First-principles data

Na₂Zn(CO₃)₂ (R3̄m) by r2SCAN → volume 10.6 Å³ per atom
RaBa₃Ta₂O₉ (P321) by r2SCAN → formation energy -3.19 eV per atom
CdI2-type TiBr₂ (P3̄m1) by rev-vdW-DF2 → volume 24.4 Å³ per atom
CsBrF (P4/mmm) by r2SCAN → least plasma energy over polarisations 0.12 eV, share of sunlight that a flat surface absorbs 65 %, plasmonic quality −ε1/ε2 at 633 nm 2.09, reflectance at 633 nm 36 %, transmittance of daylight through a film 10 nm thick 98 %
Ni2CoSe3 (P63/mcm) by r²SCAN+rVV10 → largest atomic moment 2.07 μB, magnetisation 0.08 T, size of the spin polarisation at Fermi level 13 %
ordered Ga₀.₂₅Al₀.₇₅N (P3m1), neutral Ga self-interstitial (Gaᵢ), 32-atom cell, from the pure elements by optB88-vdW (remark: doubtful: it includes the strain energy of another functional's geometry) → formation energy 10.30 eV
KPt₃P₄ (P6/mmm) by r2SCAN → density 6.74 g/cm³, cohesive energy 4.47 eV/atom, states at Fermi level 0.40 per eV per atom
LiPd (P6̄m2) by PBE → volume 14.1 Å³ per atom [measured: volume 13.70 Å³/atom (diffraction)]
Ni₃H (P6₃22) by r2SCAN → calculated band gap 0.00 eV
Pb5Bi2O8 (P4mm) by r²SCAN+rVV10 → volume 20.9 Å³ per atom
alpha-cristobalite SiO₂, at 6 GPa by PBEsol (remark: without LO-TO splitting) → highest zone-center phonon frequency 1132 cm⁻¹ [measured: SiO2 (P41212) at ambient pressure: highest zone-centre phonon 1196 cm⁻¹ (powder, infrared spectroscopy)]
Te₂S₇ (C2) by r²SCAN+rVV10 → calculated band gap 1.27 eV
TiMoSi (I4₁md) by PET-OMat-S (machine-learned potential) → formation energy 0.17 eV per atom
BaPd3Zn2 (P6/mmm) by r2SCAN → density 8.47 g/cm³, energy above competing phases 144 meV/atom, cohesive energy 3.39 eV/atom, states at Fermi level 0.43 per eV per atom
SrCdSn2O6 (R3) by DD-r²SCANH with spin-orbit coupling → excess of the least direct gap over the band gap by DD-r2SCANH 0.07 eV
ErScWO₆ (P312) by r2SCAN → formation energy -3.11 eV per atom
SnGe3HfSiAs8 (Pm) by PBE → formation energy 0.09 eV per atom
Ca₂ZnAs₂ (I4/mmm) by TASK (remark: doubtful) → mean electron effective mass 0.47 electron masses
Rb₂HgO₂ (I4/mmm) by HSE06 → volume 25.0 Å³ per atom [measured: volume 24.20 Å³/atom (diffraction)]
RuCuNb₂ (P4/mmm) by revPBE → density of states within about 0.2 eV of the Fermi level 0.799 states/eV per atom, mean Fermi velocity 3.318 10⁵ m/s
GdBi3O6 (P2/c) by r²SCAN+rVV10 → volume 17.2 Å³ per atom
Pb₂TiReO₆ (P1̄) by r2SCAN → density 9.91 g/cm³, energy above competing phases 56 meV/atom, cohesive energy 5.45 eV/atom
Si₂CGe(112̄0) (P3m1), 10.3 Å film by PBEsol → work function 4.41 eV
Rb₅Cu₄O₉ (Immm) by r2SCAN → formation energy -1.06 eV per atom